Simulation summary

We ran r2SCAN+rVV10 on hexagonal BiO4P(10-10) surface [P3121, trigonal] and found that its surface energy γ is 0.66 J/m^2.
We ran r2SCAN with HSE06 band edges on a Tb vacancy defect in FSTb [P4/nmm, tetragonal] (remark: further charges may be stable; 4f levels left out) and found that its transition level ε(+/−) measured from the VBM is 0.92 eV, its transition level ε(+/−) measured down from the CBM is 1.25 eV, its transition level ε(−/2−) measured from the VBM is 1.01 eV, its transition level ε(−/2−) measured down from the CBM is 1.17 eV, its transition level ε(2−/3−) measured from the VBM is 1.16 eV and its transition level ε(2−/3−) measured down from the CBM is 1.02 eV.
We ran r2SCAN+rVV10 on amorphous Te0.78Sn0.15Se0.07 (remark: a learned potential made the glass) and found that its density d is 5.80 g/cm^3.
When F3Ir [Fd-3m, cubic] is calculated with r2SCAN shifted to the HSE06 gap with spin–orbit coupling, the E_onset (direct absorption, α = 10/μm) is 4.06 eV, the α_dir(589 nm) is 0.00 per μm and the limiting efficiency of a 0.5-micrometre-thick solar cell based on the direct absorption spectrum is 2.0 %.
We ran r2SCAN meta-GGA on CuHf5Sb3(21-30) surface [P63/mcm, hexagonal] and found that its work function φ is 4.10 eV.
We ran r2SCAN meta-GGA on B-type O3Sc2 [C2/m, monoclinic] and found that its V/N is 11.1 Å³ per atom. Experimentally, O3Sc2 (Ia-3) has a volume of 11.92 Å³/atom (diffraction).
We ran HSE06 hybrid DFT on N in an interstitial position in amorphous lanthanum-silicon-oxygen (18.2 at.% La, 18.2 at.% Si and 63.6 at.% O) (site-to-site average) (remark: this method missed its lab check; a learned potential made the glass) and found that its E_vert(+1→0) referenced to the valence band maximum is 4.58 eV, its EC − Et, vertical transition +1 → 0 is 1.24 eV, its E_vert(0→+1) referenced to the valence band maximum is 0.41 eV, its EC − Et, vertical transition 0 → +1 is 5.43 eV, its E_vert(0→-1) referenced to the valence band maximum is 4.87 eV and its EC − Et, vertical transition 0 → -1 is 0.97 eV.
We ran r2SCAN+rVV10 on the 119Sn Mössbauer spectrum of SnTe [Pm-3m] and found that its Sn isomer shift relative to CaSnO3 or SnO2 is 3.42 mm/s and its QS(Sn) is 0.00 mm/s.
When InNiPd6 [Fm-3m, cubic] (double counting: fixed, kelvin: 600) is calculated with PBEsol+DMFT at 600 K with a fixed double counting, paramagnetic, the calculated paramagnetic-phase band gap from dynamical mean-field theory is 0.0 eV, the maximum persistent local moment μ_loc (one Cartesian component, paramagnetic DMFT) is 0.70 Bohr magnetons and the largest single-axis instantaneous local moment from dynamical mean-field theory is 1.06 Bohr magnetons.
We ran r2SCAN meta-GGA on Fe0.66Co0.19P0.15 glass (remark: a learned potential made the glass) and found that its density d is 7.44 g/cm^3.
We ran r2SCAN+rVV10 with HSE06 band edges on a Cl dopant on an O site in Cs2O2 [Immm, orthorhombic] and found that its number of unpaired spins in charge state 0 is 1 and its number of unpaired spins in charge state -1 is 0.00.
We ran r2SCAN meta-GGA on Ag3Cu4 [I4/mmm, tetragonal] and found that its V/N is 14.0 Å³ per atom.
When PS4Y [P-1, triclinic] is calculated with HSE06 hybrid DFT, the calculated band-gap energy is 3.05 eV.
We ran r2SCAN+rVV10 on the ZrSi2(021)/Cr2AlC(0001) interface and found that its work of separation is 4.41 J/m^2, its shortest distance across the interface is 2.24 Å and its V_CPD is 0.16 eV.
When Mg2Cd3TeS4 [I-4m2] is calculated with r2SCAN+rVV10 with HSE06 band edges, the p-type pinning energy E_pin(p) − E_VBM is -0.40 eV and the n-type doping limit below the CBM is -0.17 eV.
We ran r2SCAN+rVV10 on CGa3N3Si(010) surface [Pm, monoclinic] (remark: may be polar) and found that its surface energy γ is 2.62 J/m^2.